Computed values

Mn3Sb(PO4)4 (No. 6) by r²SCAN+U → electron effective mass along the b axis 0.57 m_0, a-axis electron effective mass 1.9 m_0, electron effective mass along c 8.9 m_0
Sn3GeO8 (No. 71), O self-interstitial (O_i) by r²SCAN with HSE06 band edges → emission bandwidth at 300 K for electron capture by a center of charge +1 0.70 eV
BaCoTe2O8 (C2/m) by r²SCAN+U → slope of Eg versus pressure -56.9 meV/GPa, theoretical change in band gap per unit volumetric strain 1.80 eV, theoretical rate of change of the minimum vertical gap with the natural logarithm of volume 1.71 eV, d ln μ/d ln V of the magnetic moment μ 0.02, bulk modulus 31.6 GPa
HfNbTe4 (No. 12) by r²SCAN+rVV10 → worst-axis ρ0λ 85.0 ×10⁻¹⁶ Ω m², current spin polarisation P 2 %
Sc2Mg3Ag4 (No. 164) by DFT (r2SCAN) → optical reflectivity R at 450 nm 42 %, optical reflectivity R at 550 nm 50 %, optical reflectivity R at 633 nm 61 %, optical reflectivity R at 650 nm 62 %
Sc2Zn3 (Cmcm), (021) surface, ending in ScZn over Zn by DFT (r2SCAN) → half the trace of the surface stress tensor (tensile positive) 0.5 N/m
CrWF6 (No. 148) by r²SCAN+U → volume per atom 12.9 Å^3/atom
Na8As2Se (No. 12) by r²SCAN+SOC → SOC-induced valence-band spin splitting 0.00 meV, spin-splitting parameter α of the valence band 0.00 eV Å, spin splitting of the conduction band 0.00 meV, conduction-band spin-splitting coefficient α 0.00 eV Å
Ca2MgSi2O7 (P-421m) by BLYP → volume per atom 13.4 Å^3/atom; vs experimental value: volume = 12.81 Å³/atom (300 K, diffraction)
C13H12N4O (P21) by r²SCAN+rVV10 → average Bader charge of C 0.34 e, average Bader charge of H 0.08 e, average Bader charge of O -1.14 e, average Bader charge of N -1.04 e
stannite Ag2CdGeSe4 (I-42m), Er on Cd's site, in the growth that favours it most by r²SCAN+rVV10 with HSE06 band edges → defect formation energy at the valence band maximum (q = +1) 0.61 eV, defect formation energy at the valence band maximum (q = 0) 1.48 eV, defect formation energy at the valence band maximum (q = -1) 3.00 eV
Na3Ba3AsP2 (No. 189) by r²SCAN+rVV10 → volume per atom 28.6 Å^3/atom
YScS2 (R-3m) by r²SCAN+rVV10 → ρ 4.28 g/cm^3, energy above the convex hull of competing phases 20 meV atom⁻¹, E_coh 5.89 eV atom⁻¹, Fermi-level density of states 0.48 per eV per atom
Nb5Al(0 1 0) (No. 65), t_film = 13.6 Å by hybrid DFT (HSE06) → mean density of states in a window of roughly ±0.2 eV centred on EF 0.724 states/eV per atom
P-4m2 Si3Ge(110) [diamond structure (100)] on Pm-3m SrTiO3(100), fit 2 by r²SCAN+rVV10 with HSE06 band edges → VBM of Si3Ge relative to SrTiO3 2.76 eV, CBM of Si3Ge relative to SrTiO3 0.251 eV
Li16Nb2ON8 (R-3), at 300 K by DFT (r2SCAN) → median phonon mean free path for heat conduction 26 nm, median speed of heat-carrying phonons 5.2 km/s, median τ of heat-carrying phonons 4.1 ps